Simulation summary

1. Sr2Ru2NiIrAs4 (C222), -1.2% biaxial strain in the (010) plane: HISS density of electronic states g(E) within roughly 0.2 eV on either side of the Fermi level 0.274 states/eV per atom, total energy per atom referenced to zero strain 3.743 meV/atom, mean biaxial stress (tension positive) -2.660 GPa
2. Y2PtAu3 (Pmm2): r²SCAN real part of the dielectric function at 633 nm -5.2, dielectric loss factor ε″ at 633 nm wavelength 9.5
3. BaPdMoO6 (P312): r²SCAN energy above the convex hull 123 meV/atom, cohesion energy 5.07 eV per atom, density ρ 5.32 g/cm3
4. CuP4 (P21/c): r²SCAN interband part of Im ε(ω) at a photon energy of 0.5 eV 24, interband part of Im ε(ω) at a photon energy of 0.75 eV 20, interband part of Im ε(ω) at a photon energy of 1 eV 14, interband part of Im ε(ω) at a photon energy of 1.25 eV 12, interband part of Im ε(ω) at a photon energy of 1.5 eV 8.1, interband part of Im ε(ω) at a photon energy of 2 eV 7.4
5. NiTiTe2 (Pmna): r2SCAN+rVV10 calculated band gap with SOC 0.00 eV
6. HfPt2Au, (110)-oriented film, about 12 Å thick: r²SCAN workfunction 4.81 eV
7. L10 CoPt (P4/mmm): r²SCAN maximum local magnetic moment 2.20 Bohr magnetons, magnetization 1.07 T, abs(P(EF)) 59 %, magnetic energy difference ΔE = E_other − EFM (lowest-energy other order) 25 meV per magnetic atom [lab value: ordered moment 1.7 μB (for Co, on a powder), net moment 1.2 μB/atom]
8. C7H8O2S (P-1): r2SCAN+rVV10 E_f -0.21 eV per atom
9. CuZn2Au3Si2Te8 (P-4), temperature: 600, bands: hse06, carriers: holes, doping: 19: strained cells' stresses (r2SCAN) longitudinal elastic constant supplied to AMSET 85 GPa
10. SrSn3 (R-3m), dilute limit of Mn doping: r²SCAN (remark: it replaces Sn; with a chemical potential of 0.0 eV for the replaced atom) solution energy relative to the elemental solute 0.67 eV
11. hexagonal Dy2O3, p-type conduction: HSE peak relaxation-time-normalized power factor at 300 K with S at least 100 μV K⁻¹ in absolute value 12 ×10¹⁰ W/(m K² s)
12. Y3ScPt4Ag4 (Cm), +2.4% uniaxial strain along [100]: r2SCAN+SOC density of electronic states g(E) within roughly 0.4 eV on either side of the Fermi level 0.441 states/eV per atom
13. Cr2Ni9Al (P4/mmm): r²SCAN Cr 3d projected DOS at the Fermi level (states/eV per Cr atom) 1.26, Ni 3d projected DOS at the Fermi level (states/eV per Ni atom) 0.95, Al 3p projected DOS at the Fermi level (states/eV per Al atom) 0.11
14. ZrNbTe4 (P2/m): r2SCAN+rVV10 density of states at the Fermi energy 0.54 per eV per atom
15. Nd2AlGe6 (C2/m), (001) slab, terminated by 4 Ge, with Al beneath: r²SCAN directionally averaged tensile surface stress 1.4 N/m
16. MgFe(CO3)2 (R-3): r2SCAN+U (remark: the magnetic order is undecided) maximum local magnetic moment 3.51 Bohr magnetons, magnetization 0.00 T, magnetic energy difference ΔE = E_other − EFM (lowest-energy other order) 0.0 meV per magnetic atom